Computed values

r²SCAN run on monoclinic FePt3Al (space group C2/c) finished: energy above hull = 52 meV/atom, cohesive energy = 5.69 eV/atom, states at Fermi level = 0.42 per eV per atom, unenhanced Sommerfeld coefficient = 4.90 mJ/(mol K²), density = 15.32 g/cm³, formation energy with spin-orbit coupling = -0.600 eV/atom
r²SCAN run on Sc5Bi3 (space group P63/mcm) finished: energy above hull = 23 meV/atom, cohesive energy = 4.06 eV/atom, states at Fermi level = 0.62 per eV per atom, unenhanced Sommerfeld coefficient = 11.68 mJ/(mol K²), density = 7.27 g/cm³, formation energy with spin-orbit coupling = -0.652 eV/atom
r²SCAN run on monoclinic Zn2Sn2As3N (space group C2) finished: energy above hull = 92 meV/atom, cohesive energy = 2.98 eV/atom, states at Fermi level = 0.002 per eV per atom, unenhanced Sommerfeld coefficient = 0.040 mJ/(mol K²), density = 5.81 g/cm³, formation energy with spin-orbit coupling = -0.125 eV/atom
PBEsol+DMFT run on (11-20)-oriented rhombohedral PdNi3 surface (space group R-3m), thickness t = 5.1 Å finished: electronic heat capacity coefficient γ = 147.60 mJ/(mol K²)
r²SCAN run on NaLi2Ba3H9 (space group P-3m1) finished: vibrational entropy (50 K) = 30 J/(mol K), vibrational entropy (100 K) = 78 J/(mol K), vibrational entropy (200 K) = 165 J/(mol K), vibrational entropy (298 K) = 243 J/(mol K), vibrational entropy (600 K) = 434 J/(mol K), vibrational entropy (1000 K) = 604 J/(mol K)
PBEsol+DMFT run on CaNi2PtAl2 (space group Cmmm) finished: electronic heat capacity coefficient γ = 5.868 mJ/(mol K²)
r2SCAN+rVV10 run on Hf4Bi3S (space group Pmmn) finished: energy above hull = 83 meV/atom, cohesive energy = 5.25 eV/atom, states at Fermi level = 0.39 per eV per atom, unenhanced Sommerfeld coefficient = 7.28 mJ/(mol K²), density = 11.24 g/cm³, formation energy with spin-orbit coupling = -0.569 eV/atom
r²SCAN run on AuSn with Co on 2 of 10 Au sites and In on 4 of 10 Sn sites finished: volume change on forming from the elements = -1.37 %, heat of formation = -0.174 eV/atom, energy above competing phases = 0.034 eV/atom
r²SCAN run on tetragonal NiPt4Cu (space group P4/mmm) finished: energy above hull = 16 meV/atom, cohesive energy = 5.34 eV/atom, states at Fermi level = 0.67 per eV per atom, unenhanced Sommerfeld coefficient = 9.42 mJ/(mol K²), density = 17.89 g/cm³, formation energy with spin-orbit coupling = -0.112 eV/atom
PBEsol+DMFT run on cubic RhNiCu2 (space group Fm-3m), at the lattice parameters of RhNiZn2 finished: electronic heat capacity coefficient γ = 48.04 mJ/(mol K²)
r2SCAN+rVV10 run on tetragonal Sr5PbP2 (space group I4/mcm) finished: energy above hull = 0.0 meV/atom, cohesive energy = 3.56 eV/atom, states at Fermi level = 0.04 per eV per atom, unenhanced Sommerfeld coefficient = 0.72 mJ/(mol K²), density = 4.48 g/cm³, formation energy with spin-orbit coupling = -1.081 eV/atom
r²SCAN run on orthorhombic Ti2B3 (space group Cmcm) finished: vibrational entropy (50 K) = 0.5 J/(mol K), vibrational entropy (100 K) = 5.0 J/(mol K), vibrational entropy (200 K) = 28.0 J/(mol K), vibrational entropy (298 K) = 54.0 J/(mol K), vibrational entropy (600 K) = 121.0 J/(mol K), vibrational entropy (1000 K) = 179.5 J/(mol K)
r²SCAN run on tetragonal CaCo4B4 (space group P42/n) finished: energy above hull = 0.0 meV/atom, cohesive energy = 5.43 eV/atom, states at Fermi level = 0.31 per eV per atom, unenhanced Sommerfeld coefficient = 6.48 mJ/(mol K²), density = 5.88 g/cm³
PBEsol+DMFT run on orthorhombic CaNiOS (space group Cmc21) finished: electronic heat capacity coefficient γ = 18.816 mJ/(mol K²)
r2SCAN+rVV10 run on LaY2Bi2 (space group P4/mbm) finished: energy above hull = 79 meV/atom, cohesive energy = 4.52 eV/atom, states at Fermi level = 0.38 per eV per atom, unenhanced Sommerfeld coefficient = 4.45 mJ/(mol K²), density = 7.90 g/cm³, formation energy with spin-orbit coupling = -0.895 eV/atom
r²SCAN run on Pr(SO4)(OH) (space group P21/c) finished: vibrational entropy (50 K) = 11.2 J/(mol K), vibrational entropy (100 K) = 39.2 J/(mol K), vibrational entropy (200 K) = 92.8 J/(mol K), vibrational entropy (298 K) = 137.6 J/(mol K), vibrational entropy (600 K) = 240.0 J/(mol K), vibrational entropy (1000 K) = 328.8 J/(mol K)
r²SCAN run on orthorhombic hafnium titanate (HfTiO4) (space group P21212) finished: isochoric heat capacity (50 K) = 14.4 J/(mol K), isochoric heat capacity (100 K) = 41.4 J/(mol K), isochoric heat capacity (200 K) = 87.6 J/(mol K), isochoric heat capacity (298 K) = 112.8 J/(mol K), isochoric heat capacity (600 K) = 138.0 J/(mol K), isochoric heat capacity (1000 K) = 145.2 J/(mol K)
r2SCAN, harmonic run on magnesium metagermanate ilmenite (MgGeO3) finished: ratio of the lowest phonon gap's upper edge to its lower (1 if there is no gap) by r2SCAN = 1, zero-point energy by r2SCAN = 79.5 meV per atom, vibrational entropy at 298 K by r2SCAN = 69.0 J/(mol K); vs measured: MgGeO3 (phase not stated): standard entropy = 70.5 J/(mol K) (298 K)
r²SCAN run on triclinic Mg4In5Bi2 (space group P-1) finished: energy above hull = 120 meV/atom, cohesive energy = 2.19 eV/atom, states at Fermi level = 0.38 per eV per atom, unenhanced Sommerfeld coefficient = 9.9 mJ/(mol K²), density = 6.34 g/cm³, formation energy with spin-orbit coupling = -0.057 eV/atom
r²SCAN run on trigonal Sc2Pd3In (space group P-3m1) finished: energy above hull = 3 meV/atom, cohesive energy = 4.68 eV/atom, states at Fermi level = 0.55 per eV per atom, unenhanced Sommerfeld coefficient = 7.74 mJ/(mol K²), density = 8.25 g/cm³
r2SCAN+rVV10 run on melt-quenched amorphous Hf12.6Al11.5Si10.7La2.2O54.8N8.2 (remark: a learned potential made the glass) finished: vibrational entropy at 300 K = 1.98 k_B per atom, zero-point energy = 84.8 meV/atom
r²SCAN run on cubic MgPdAgIn (space group F-43m) finished: energy above hull = 9 meV/atom, cohesive energy = 3.20 eV/atom, states at Fermi level = 0.28 per eV per atom, unenhanced Sommerfeld coefficient = 2.68 mJ/(mol K²), density = 8.36 g/cm³
PBEsol+DMFT run on orthorhombic palladium ditelluride (PdTe2) (space group Pnnm) finished: electronic heat capacity coefficient γ = 2.988 mJ/(mol K²); vs measured: PdTe2 (P-3m1): Sommerfeld coefficient = 6 mJ/(mol K²) (from 0.4 to 3 K, from the normal state's heat capacity, on a single crystal)
r²SCAN run on rhombohedral TaCo3 (space group R-3m) finished: energy above hull = 21 meV/atom, cohesive energy = 5.62 eV/atom, states at Fermi level = 0.75 per eV per atom, unenhanced Sommerfeld coefficient = 7.08 mJ/(mol K²), density = 12.54 g/cm³, formation energy with spin-orbit coupling = -0.088 eV/atom; vs measured: TaCo3 (α, Cu3Au type, Pm-3m): density = 12.25 g/cm³ (X-ray density, metastable phase, X-ray diffraction)